Computed values

We ran HSE on NbPbCaNaO6 (F-43m) (lattice fixed to that of NaSrPbNbO6) and found that its computed band gap is 3.5 eV.

We ran HSE on C19H38O7 (P1) and found that its computed band gap is 6.3 eV.

We ran r2SCAN+rVV10 on Bi11Sr4 (P-1) and found that its computed band gap is 0.0 eV.

We ran r²SCAN on Nb3Ta8 (C2/m) and found that its computed band gap is 0.0 eV.

We ran HSE on AgPtTi4 (P4/mmm) and found that its computed band gap is 0.0 eV.

We ran HSE on Au3AgIn3Sb2 (F222) and found that its computed band gap is 0.0 eV.

We ran HSE on K2TeO4 (Fddd) and found that its computed band gap is 4.7 eV.

When FeB (P-6m2) is calculated with PBEsol+SOC, the computed band gap is 0.0 eV. As measured, FeB (Pnma) has a band gap of 0 eV (a metal, no gap).

When Rb2PdWS4 (Fddd) is calculated with HSE, the computed band gap is 1.7 eV.

We ran HSEsol on InAl3N2Sb2 (Cm) and found that its computed band gap is 0.0 eV.

When SnCs2Cl4Br2 (I4/mmm) is calculated with DFT-LDA, the computed band gap is 1.5 eV.

When S (Pnnm) (+3% biaxial strain in the (001) plane, other dimensions held) is calculated with r2SCANh, the computed band gap is 3.2 eV. Measurements on unstrained S (Fddd) find a band gap of 2.5 eV.

We ran HISS on the (110) AlCo2Mo surface (P4/mmm) (film thickness 7.6 Å) and found that its computed band gap is 0.0 eV.

When Sc5MgSe8 (F-43m) is calculated with r2SCAN+rVV10, the computed band gap is 0.0 eV.

We ran v2-sregTM on Fe2Pr2O3Se2 (I4/mmm) (biaxial ε_∥ = -3%, (001) plane) and found that its computed band gap is 0.0 eV.

We ran HSE on BaAgZnAs2 (I-4m2) (on the lattice of BaCuZnAs2) and found that its computed band gap is 0.0 eV.

When LaYP2O8 (P-3m1) is calculated with HSE, the computed band gap is 6.1 eV.

When Ta2O5 (C2/m) (biaxial ε_∥ = +1%, (100) plane) is calculated with HSE, the computed band gap is 4.2 eV. Measurements on unstrained Ta2O5 (phase not stated) find a band gap of 3.9 eV.

When wurtz-stannite ZnCu2GeSe4 is calculated with HSE, the computed band gap is 1.0 eV. Experimentally, ZnCu2GeSe4 (tetragonal) has a band gap of 1.63 eV.

When Ti2Ni3Bi3 (Cm) is calculated with r2SCAN+rVV10, the computed band gap is 0.0 eV.

When AlIn2N2P (Imm2) is calculated with HSE, the computed band gap is 0.0 eV.

We ran HSE on Cr3Sr2As2O2 (I4/mmm) (magnetic ordering: ferromagnetic) and found that its computed band gap is 0.0 eV.

We ran TPSSh on Zn5MgS3Te3 (P3m1) and found that its computed band gap is 1.0 eV.

We ran HSE on ReTa5Cs6OCl4F30 (P1) and found that its computed band gap is 2.9 eV.

When RhFeSr2O6 (Fm-3m) is calculated with HSE, the computed band gap is 0.0 eV.

When Pb2O3 (P21/c) is calculated with ωB97X, the computed band gap is 6.4 eV.

When PtPd4Mn3 (Cmmm) is calculated with r²SCAN, the computed band gap is 0.0 eV.

We ran DD-r2SCANH on HgCN2 (P21/c) (biaxial ε_∥ = -0.5%, (001) plane) and found that its computed band gap is 3.6 eV.

We ran HSE on Ni2In-type EuH2 and found that its computed band gap is 0.2 eV. When EuH2 (Pnma) is measured, the band gap is 1.85 eV (optical absorption).

We ran r2SCAN+rVV10 on C11H15BO3 (P-1) and found that its computed band gap is 3.3 eV.

When ScBeRbO3 (P21/m) is calculated with HSE, the computed band gap is 5.8 eV.

When NpCeTl2O6 (Fm-3m) is calculated with r2SCAN+U, the computed band gap is 1.6 eV.